TlFe₂Br₈ [#12] by r²SCAN+U+rVV10 shifted to the HSE06 gap => computed absorption onset relative to the band gap 0.03 eV, direct absorption edge (α = 10 μm⁻¹) 1.73 eV, direct-transition absorption coefficient α(589 nm) 23 per μm, ideal solar conversion efficiency of a 0.5 micron thick PV cell without phonon-assisted absorption 21.3 %
SrBi₂O₄ [#12], (100) surface plane, top layer Bi, then 2 O, from the bulk band edges by r²SCAN+rVV10 => surface ionisation energy 4.8 eV
CeGd₂TaO₇ [#63] by r²SCAN+U => hull distance 0.0 meV per atom, crystallographic density D_x 8.06 g/cm³
TaCuAu₂ [#123] by DFT (r2SCAN) => ΔE_f -0.1 eV/atom
In₃AlO₆ [#148], substitutional Co impurity at the In site (CoIn) by r²SCAN with HSE06 band edges (remark: further charges may be stable) => full width at half maximum of the emission band at 300 K for hole capture at charge -1 0.57 eV
FeCo₂Zn [#225] by HISS => computed band gap 0.0 eV
Nb5Al2C3 [R-3m] by DFT (r2SCAN) => Im ε_inter at ħω = 0.5 eV 39, Im ε_inter at ħω = 0.75 eV 31, Im ε_inter at ħω = 1 eV 27, Im ε_inter at ħω = 1.25 eV 22, Im ε_inter at ħω = 1.5 eV 28, Im ε_inter at ħω = 2 eV 25
Mg₄Ag₃Ga₂ [#12] by DFT (r2SCAN) => unscreened Drude ħω_p 6.30 eV, smallest principal Drude plasma energy ħω_p 5.59 eV, lowest volume plasmon energy E_p 10.55 eV, −ε_1/ε_2 at 633 nm 0.96, solar absorptance α_s (opaque) 21 %, luminous transmittance of a 10 nm thick film 18 %
BiOBr/SnS₂ bilayer by r²SCAN+rVV10 with HSE06 band edges (remark: this method failed a lab check: barrier for holes) => E_v(bottom layer) - E_v(top layer) 0.569 eV
Al₆P₂AsSb₃ [#156] by AM05 (remark: doubtful) => effective mass of electrons 0.38 mₑ
MnF₂ [#60] by r²SCAN+U => G 25.4 GPa, tensile modulus 69.0 GPa, negative ratio of transverse to axial strain 0.36, crystallographic density D_x 3.99 g/cm³, bulk modulus (K) 79.6 GPa, universal anisotropy 1.1 [measured: density 3.99 g/cm³ (orthorhombic high-pressure phase (II), X-ray density, X-ray diffraction); MnF2 (P42/mnm): bulk modulus 88 GPa; MnF2 (rutile, P42/mnm): shear modulus 30.84 GPa (298 K, Hill average from single-crystal elastic constants, resonance), Poisson's ratio 0.346 (298 K, Hill average from single-crystal elastic constants, ultrasonic pulse)]
FrY(CO3)2 [C2/c] by hybrid DFT (HSE06) => computed band gap 6.0 eV
Ba₂Rh₄InSn [#164] by DFT (r2SCAN) => incompressibility 70 GPa
CsFeMoO₅ [#144] by DFT (r2SCAN) => largest site-resolved magnetic moment 3.47 Bohr magnetons, μ_0M_s 0.00 T, lowest energy among non-FM spin configurations, referenced to FM -318 meV per magnetic atom
BaPb(SO₄)₂ [#26] by r²SCAN shifted to the HSE06 gap => direct absorption edge (α = 1 μm⁻¹) 6.31 eV, computed absorption onset relative to the band gap 0.23 eV, direct absorption edge (α = 10 μm⁻¹) 6.74 eV, direct-transition absorption coefficient α(589 nm) 0.00 per μm, ideal solar conversion efficiency of a 0.5 micron thick PV cell without phonon-assisted absorption 0.0 %
Rb₂NaRhH₆ [#164] by DFT (r2SCAN) => EFG V_zz (Rb) 6.78 ×10²¹ V/m², Rb-site field-gradient asymmetry parameter 0.00, Rb quadrupolar coupling constant C_Q (absolute value) 21.9 MHz, highest Rb NQR frequency 10.9 MHz, EFG V_zz (Na) -3.52 ×10²¹ V/m², Na-site field-gradient asymmetry parameter 0.00